First-principles data

compound  space group  case  theory  volume [Å³ per atom]  expt.
Ti9Cr4Ni  P63/mmc  -  DFT-r2SCAN  15.6  -
Sr₂IrH₅  I4mm  uniaxial strain ε = +2.4% along [001]  DFT-HSE06  14.1  -
Cu₂CdSiSe₄  I4̄2m  -  DFT-r2SCAN  22.4  -
Pt₂BiSbAs₂  P2₁  -  DFT-r2SCAN  21.1  -
UPt₇Hg₂  C2/m  -  DFT-r2SCAN  17.2  -
MgSrNF  R3m  -  DFT-r2SCAN  18.0  -
D023-VAl₃  -  -  DFT-r2SCAN  14.5  -
Lu₃InO₆  Ia3̄  -  DFT-r2SCAN  13.7  -
Na₂VPN₄  I4̄  -  DFT-r2SCAN  12.4  -
In₂N  P6₃mc  -  DFT-HSE06  17.1  -
Y2HfAg  P4/mmm  -  DFT-r2SCAN  25.2  -
ZnTiN₂  P4/nmm  -  DFT-r2SCAN  12.2  -
Y₃Ni₇Rh₂  R3̄m  -  DFT-r2SCAN  14.8  -
Co₂Ga₃  I4/mmm  -  DFT-r2SCAN  13.9  -
KOsF₆  R3̄  -  AM05  16.5  volume 15.14 Å³/atom (diffraction)
Ta2CoIr3  R-3m  -  AM05  14.7  -
Sc6PS4  Cmcm  -  DFT-r2SCAN  18.2  -
Ag₂ZnSiS₄  Pmn2₁  -  DFT-r2SCAN  20.8  -
gamma''-NbNi₃  -  -  DFT-r2SCAN  12.1  volume 12.14 Å³/atom (diffraction)
BiAs  Pnma  -  DFT-r2SCAN  29.7  -
HfTi₃O₈  Immm  uniaxial strain ε = +1.6% along [100]  DFT-r2SCAN  11.0  -
Ca₄Y₂Al₇Cr₂SiO₂₄  P1  -  r2SCAN+U  10.9  -
Li₂GeMoN₄  I4̄  -  DFT-HSE06  11.8  -
Co(HSeO₃)₂·2H₂O  P2₁/c  -  r2SCAN+U+rVV10  10.1  -
CdZnS₂  I4̄2d  -  DFT-r2SCAN  22.3  -
YPt3Al5  Pnma  -  DFT-r2SCAN  17.0  -
In₄Al₂AsPSb₄  C2  -  DFT-HSE06  30.2  -
Sc₃Ni₃Zn₈  Immm  -  DFT-r2SCAN  15.1  -
Pd₈Se  I4/mmm  -  DFT-r2SCAN  15.2  -
Sn₂ZrS₄Se₂  P3m1  -  optPBE-vdW  25.1  -
Hg₃S₂Te  Cc  P1-ordered  DFT-r2SCAN  29.0  -
TlCaAcCl6  P-31c  -  r2SCAN+rVV10  33.5  -